Calculated properties

r2SCAN run on MgWSiO6 (P312), (0001) surface finished: surface energy = 0.7 J/m²
r2SCAN run on Ni2Mo3Se4 (P-1, no. 2) (remark: the magnetic order is undecided) finished: net moment = 0.3 μB per atom
PBEsol run on Zr3Cu2AuAl3 (P-62m, no. 189) finished: lowest optical phonon at the zone centre (negative if imaginary) = 108.4 cm⁻¹
PET-OMat-S (machine-learned potential) run on FeSi2 (P4/mmm, no. 123) finished: volume = 13 Å³ per atom [observed: volume 12.88 Å³/atom (diffraction)]
r2SCAN run on Tl6RuO6 (R-3, no. 148) finished: field gradient Vzz (O) = 2.62 ×10²¹ V/m², field gradient's asymmetry (O) = 0.79, quadrupole coupling size (O) = 1.62 MHz, highest NQR line (O) = 0.444 MHz
r2SCAN+rVV10 run on Fm-3m YP(100) on P2_1/c Co2Al9(001) finished: work of separation = 1.72 J/m², shortest distance across = 2.35 Å, contact potential = -0.392 eV
r2SCAN+rVV10 run on Na5CaBr7 (Cmcm, no. 63) finished: distance to the next valence band = 0.00 eV
DD-RSH-CAM run on Er3CuSnS7 (P6_3, no. 173), Cu-site vacancy (remark: 4f levels left out) finished: transition level above valence band (+1/-1) = 0.81 eV, transition level below conduction band (+1/-1) = 2.07 eV
r2SCAN+U+rVV10 run on Ti3OCl7 (Cm, no. 8) finished: hole density of states mass = 12 m_e, effective density of valence states at 300 K = 1.1e+21 per cm³, distance to the next valence band of its spin = 0.13 eV
HSE06+SOC run on BeSnP2 (I-42d), electrons finished: Seebeck coefficient at 900 K (doping 1e+18 per cm³) = -633 μV/K, Seebeck coefficient at 900 K (doping 1e+19 per cm³) = -436 μV/K, Seebeck coefficient at 900 K (doping 1e+20 per cm³) = -249 μV/K, Seebeck coefficient at 900 K (doping 1e+21 per cm³) = -120 μV/K
PBEsol run on Zn2Sb (P6_3/mmc, no. 194), on the lattice of Au2Sb finished: mean distance to the nearest neighbour = 2.745 Å, mean distance from the Zn site to its 7 nearest neighbours = 2.805 Å
r2SCAN+rVV10 run on Ba5Ga4Se10 (Fmm2) finished: volume = 28 Å³ per atom
r2SCAN+rVV10 run on MgCdTe2 (P3m1) (remark: without LO-TO splitting) finished: top optical phonon = 250 cm⁻¹
HSE06 run on PbCuSbTe3 (P2_1/m, no. 11) finished: energy of formation = -0.2 eV per atom
r2SCAN run on SrPt4In (F-43m, no. 216) finished: mean Bader charge (Sr) = 1.38 e, mean Bader charge (Pt) = -0.53 e, mean Bader charge (In) = 0.73 e
HSE03 run on Gd2Mn2Si5Ge (Amm2, no. 38) finished: net moment = 1.9 μB per atom